θ-NTa | LDA (VWN) | density of states within about 0.2 eV of the Fermi level 0.039 states/eV per atom
Zr3Cu5Al3 (space group P3m1) | r2SCAN | formation energy -0.37 eV/atom
CsCuF4 (space group P4/mmm) | PBE | net magnetic moment 0.00 μB/atom
GaP doped to 10^18.3 cm⁻³ with zinc, grown at 800 °C in 10^−1.5 bar of hydrogen with the anion chemical potential a fraction 0.9 of the way from the anion-poor to the anion-rich limit, and subsequently annealed at 625 °C | VASP (PBEsol) | log10 of the holes per cm³ 18.19 | acceptor level 0.0404 eV | supersaturation -0.590 eV
CsCl-type LaMg, +1% uniaxial strain along [001] | PBE | volume 31.3 Å³/atom; vs observed: unstrained LaMg (Pm-3m): volume = 31.17 Å³/atom (diffraction)
MoN2Ta (space group P-6m2) | r2SCAN | formation energy -0.81 eV/atom
CaMnSb2 (space group Pnma) | r2SCAN+rVV10 | density 5.48 g/cm³ | energy above competing phases -36 meV/atom | cohesive energy 3.52 eV/atom | states at Fermi level 0.03 per eV per atom; vs observed: density = 5.43 g/cm³ (SrZnSb2 type, single crystal, X-ray density, X-ray diffraction)
AsBiCaZn2 (space group P3m1) | PET-OMAD-S (machine-learned potential) (remark: without LO-TO splitting) | highest zone-center phonon frequency 180 cm-1